Calculations on InSb with DFT (PBE) (remark: without LO-TO splitting) yield a highest zone-center phonon frequency of 167 cm⁻¹. Measurements on InSb (F-43m) find a highest zone-centre phonon of 179.6 cm⁻¹ (zincblende, 300 K, polarized micro-Raman).

With DFT (PBEsol), we obtain for ClK (at 2 GPa) (remark: without LO-TO splitting) a highest zone-center phonon frequency of 171 cm⁻¹. As measured, ClK (Fm-3m) at ambient pressure has a highest zone-centre phonon of 145.4 cm⁻¹.

With WC, we obtain for AgTi (Pm3̄m) (keeping the LuAg lattice) (remark: without LO-TO splitting) a highest zone-center phonon frequency of 113 cm⁻¹.

Calculations on α-O₈Pb₃V₂ (C2) with r2SCAN meta-GGA (remark: without LO-TO splitting) yield a highest zone-center phonon frequency of 850 cm⁻¹.

With PET-OMAD-S (machine-learned potential), we obtain for CuAu-ordered GaInSb₂ (P4̄m2) (remark: without LO-TO splitting) a highest zone-center phonon frequency of 199 cm⁻¹.

Calculations on rock salt SSc with DFT (PBEsol) (remark: without LO-TO splitting) yield a highest zone-center phonon frequency of 326 cm⁻¹.

With HSE06 hybrid DFT, we obtain for BaO₃S₂ (Pnma) (remark: without LO-TO splitting) a highest zone-center phonon frequency of 1191 cm⁻¹.

Calculations on perovskite F₃KMg (Pm3̄m) with DFT-LDA (remark: without LO-TO splitting) yield a highest zone-center phonon frequency of 524 cm⁻¹. Experimentally, F3KMg (Pm-3m) has a highest zone-centre phonon of 456.7 cm⁻¹ (single crystal, infrared reflectivity at room temperature).

Calculations on S₂TlY (R3̄m) with DFT (PBEsol) (remark: without LO-TO splitting) yield a highest zone-center phonon frequency of 266 cm⁻¹.

Calculations on C₃HfTiW (P3m1) with PET-OMAD-S (machine-learned potential) (remark: without LO-TO splitting) yield a highest zone-center phonon frequency of 696 cm⁻¹.

With r2SCAN meta-GGA, we obtain for TaTi₂W (F4̄3m) (remark: doubtful; without LO-TO splitting) a highest zone-center phonon frequency of 253 cm⁻¹.

With DFT (PBEsol), we obtain for Li2PdIn (F-43m) (remark: without LO-TO splitting) a highest zone-center phonon frequency of 384 cm⁻¹.

Calculations on C₂HfMoV (R3m) with r2SCAN meta-GGA (remark: without LO-TO splitting) yield a highest zone-center phonon frequency of 668 cm⁻¹.

With PET-MAD-S 1.6 (machine-learned potential), we obtain for BeSeTeZn (P3m1) (remark: without LO-TO splitting) a highest zone-center phonon frequency of 497 cm⁻¹.

Calculations on C₂TaZr (P4/mmm) with PET-OMAD-S (machine-learned potential) (remark: without LO-TO splitting) yield a highest zone-center phonon frequency of 638 cm⁻¹.

Calculations on InB3P4 (I-42m) with DFT-LDA (remark: without LO-TO splitting) yield a highest zone-center phonon frequency of 738 cm⁻¹.